We ran BEEF-vdW on trigonal H2Cd2O3 in P-3m1 and found that its volume is 12.3 Å³/atom.

We ran GGA-PBEsol on RbKSeS in P3m1 and found that its volume is 33.4 Å³/atom.

We ran revPBE on Mn2ZnAs2 in P-3m1 and found that its volume is 18.7 Å³/atom. In experiments on it, the volume is 19.13 Å³/atom (diffraction).

When orthorhombic Ti6CoRh5 in Cmmm is calculated with r²SCAN, the volume is 14.5 Å³/atom.

When trigonal Pa3TeBr7 in P3m1 is calculated with r²SCAN+rVV10, the volume is 32.8 Å³/atom.

When trigonal Nb2Ti3V4 in P-3m1 is calculated with GGA-PBEsol, the volume is 15.1 Å³/atom.

When tetragonal TaNbMn2Ni4 in P4/mmm ([001] axis strained uniaxially by +1%) is calculated with r²SCAN, the volume is 12.8 Å³/atom.

When trigonal MgHf4TiCo5Sb5Te in P3m1 is calculated with r²SCAN, the volume is 18.9 Å³/atom.

We ran SCAN on ScPt2Ga in P4/mmm and found that its volume is 15.9 Å³/atom.

We ran TM on tetragonal Mg3HgN2O in P4/mmm and found that its volume is 11.8 Å³/atom.

We ran r²SCAN on trigonal ZnPtTeO6 in P-31c and found that its volume is 11.3 Å³/atom.

We ran MACE-MPA-0 (machine-learned potential) on FePtAuCu in I-4m2 and found that its volume is 14.5 Å³/atom.

We ran r²SCAN+rVV10 on cubic VCoSb in F-43m and found that its volume is 16.2 Å³/atom.

When monoclinic Al2Zr2Se3S3 in Pm is calculated with BEEF-vdW, the volume is 21.5 Å³/atom.

We ran GGA-PBEsol on monoclinic Sc3GaAl2N6 in Cm ([001] axis strained uniaxially by +0.8%) and found that its volume is 12.1 Å³/atom.

When trigonal InSBr in P3m1 is calculated with r²SCAN+rVV10, the volume is 26.1 Å³/atom.

When monoclinic Zr2CuGe2 in C2/m is calculated with r²SCAN, the volume is 17.2 Å³/atom.

When orthorhombic Mg3Rh2Zn in Cmmm is calculated with r²SCAN, the volume is 15.3 Å³/atom.

We ran r²SCAN on Sc2In2N3 in P-3m1 (no spin) and found that its volume is 16.5 Å³/atom.

We ran CHGNet 0.3.0 (machine-learned potential) on cubic TiTe2 in Fd-3m and found that its volume is 29.2 Å³/atom. When TiTe2 (P-3m1) is measured, the volume is 26.76 Å³/atom (diffraction).

When orthorhombic Ru4Cu in Immm is calculated with r²SCAN, the volume is 13.3 Å³/atom.

When BaSr2Mg3O6 in C2 is calculated with r²SCAN+rVV10, the volume is 15.7 Å³/atom.

We ran r²SCAN+rVV10 on orthorhombic Ag2ThBr6 in Pnnm and found that its volume is 30.4 Å³/atom.

We ran PET-OMat-S (machine-learned potential) on rhombohedral Fe3Mo3Ge2 in R32 and found that its volume is 13.5 Å³/atom.

We ran MACE-MPA-0 (machine-learned potential) on orthorhombic Fe2PdNi5 in Pbam and found that its volume is 11.8 Å³/atom.

When cubic TaTi3C4 in Pm-3m is calculated with r²SCAN-L, the volume is 10.4 Å³/atom.

We ran r²SCAN on orthorhombic Ag3Ga2Al in Pmmn and found that its volume is 16.7 Å³/atom.

When monoclinic Sr3Ta2O8 in C2/c is calculated with r²SCAN, the volume is 15.3 Å³/atom.

When K3PaU2Te6 in C2/m is calculated with r²SCAN+rVV10, the volume is 36.0 Å³/atom.

We ran OFR2 on Ca4Ag3Zn in Pmm2 and found that its volume is 25.8 Å³/atom.

We ran rev-vdW-DF2 on orthorhombic InAlS2Se in Cmc21 and found that its volume is 23.5 Å³/atom.

When Li2SrCl4 in I-42d is calculated with r²SCAN, the volume is 23.3 Å³/atom.